TiTc<sub>2</sub>Mn in Fm-3m, #225 | r²SCAN | net moment: 0.0 μB per atom
3R-WS<sub>2</sub>, sheet, number of layers: 1 | r2SCAN+D3(BJ) | cleavage energy: 0.5 J/m²
EuPdGe in P2<sub>1</sub>/c, #14 | r²SCAN | bulk modulus: 57 GPa
Mo<sub>2</sub>RhPt in P4mm, #99 | PET-MAD-S 1.6 (machine-learned potential) | lowest optical phonon at the zone centre (negative if imaginary): 56.93 cm⁻¹
MgInGaSe<sub>4</sub> in I-4, #82 | r2SCAN+rVV10 | calculated least direct gap: 2.06 eV
KHoW<sub>2</sub>O<sub>8</sub> in C2/c, #15 | HSE | density: 7.38 g/cm³ | energy above competing phases: -12 meV/atom
USbSe in P4/nmm, #129 | the free ion's multiplets | free f ion's effective moment at 300 K: 3.8 μB
RbBiW<sub>2</sub>O<sub>8</sub> in C2/c, #15 | r2SCAN+rVV10 | calculated band gap: 3.1 eV
LaNi<sub>2</sub>GaGe in I4mm, #107 | r²SCAN | bulk modulus: 104 GPa
NaPF<sub>6</sub> in P312, #149 | r²SCAN | energy of formation: -3.0 eV per atom
YCuS<sub>2</sub> in C2/m, #12 | r²SCAN | calculated band gap: 1.8 eV
PbMgF<sub>4</sub> in Cmc2<sub>1</sub>, #36 | r2SCAN+rVV10 | net moment: 0.0 μB per atom
α-Sc | SevenNet-0 (machine-learned potential) | volume: 25 Å³ per atom [measured: volume 24.81 Å³/atom (diffraction)]
Li<sub>3</sub>PS<sub>4</sub> in Pmc2<sub>1</sub>, #26 | r²SCAN | electronic permittivity by r2SCAN: 3.90
LaW<sub>3</sub>O<sub>9</sub> in P4/mmm, #123 | r²SCAN | spin polarisation of the current, negative for the minority spin: 0.0 % | lowest plasma frequency of any direction: 1.36 eV | highest plasma frequency of any direction: 4.38 eV | resistivity times mean free path: 20.5 10⁻¹⁶ Ω m² | resistivity times mean free path, along the best axis: 14.4 10⁻¹⁶ Ω m² | resistivity times mean free path, along the worst axis: 131.7 10⁻¹⁶ Ω m²
Na<sub>5</sub>TlGa<sub>4</sub> in I4<sub>1</sub>/a, #88 | r²SCAN | density: 4.73 g/cm³ | energy above competing phases: 72 meV/atom | cohesive energy: 1.99 eV/atom | states at Fermi level: 0.13 per eV per atom
KTl2SbO6 in C2/m | rev-vdW-DF2 | density: 6.00 g/cm³
LiWN<sub>2</sub> in P6<sub>3</sub>/mmc, #194 | r²SCAN | density: 9.46 g/cm³ | cohesive energy: 5.47 eV/atom | states at Fermi level: 0.44 per eV per atom
CsPbI<sub>3</sub> in P-1, #2 | r2SCAN+rVV10 | volume: 49 Å³ per atom [measured: CsPbI3 (Pnma): volume 44.39 Å³/atom (293 K, diffraction)]
LiSrBi<sub>2</sub>Br in P4/nmm, #129 | r2SCAN+rVV10, from the optical spectrum | plasma energy of the free electrons: 6.28 eV
CoFeO2(OH)2 in P21/c, element: Fe | PBEsol+U+V (U and V by linear response) | largest moment of an atom by PBEsol+U+V: 3.88 μB
CaFeOS in Cmc2<sub>1</sub>, #36, ε<sub>biax</sub> = -0.5% in the (001) plane | GGA-PBE | largest spin moment on one atom: 3.003 μB | energy relative to the unstrained cell: 0.331 meV/atom | mean in-plane stress, positive in tension: -0.564 GPa
Pb<sub>2</sub>Hf<sub>2</sub>N<sub>3</sub>F<sub>3</sub> in Pmmm, #47, at 12 GPa | GGA-PBE | volume: 14 Å³ per atom
cubic K<sub>2</sub>PtBr<sub>6</sub> in Fm-3m, #225 | r²SCAN | net moment: 0.0 μB per atom
La3O4I in P4/mmm | r²SCAN | calculated band gap: 3.3 eV
BaCu<sub>2</sub>GeSe<sub>4</sub> in P3<sub>2</sub>21, #154 | HSEsol | calculated band gap: 1.7 eV [measured: band gap 1.88 eV (powder)]
CaCuF<sub>4</sub> in I4/mcm, #140 | r²SCAN | largest atomic moment: 0.77 μB | magnetisation: 0.00 T | lead of parallel spins over the best other order: -2 meV per magnetic atom
B2 CeAl | r²SCAN | volume: 26 Å³ per atom
InAl<sub>2</sub>N<sub>3</sub> in I-4m2, #119 | GGA-PBE | volume: 12 Å³ per atom
K<sub>2</sub>MnS<sub>6</sub> in R-3, #148, transition: Néel | PBE force theorem | Curie-Weiss temperature by the force theorem: -325 K | magnon bandwidth by the force theorem: 74 meV | magnon speed by the force theorem: 36.3 km/s
Fe<sub>2</sub>Ir in Cmcm, #63 | r²SCAN | density: 12.90 g/cm³ | energy above competing phases: 20 meV/atom | cohesive energy: 5.64 eV/atom | states at Fermi level: 0.40 per eV per atom
tetragonal CsZn4As3 in P4/mmm, #123 | HSE | calculated band gap: 0.6 eV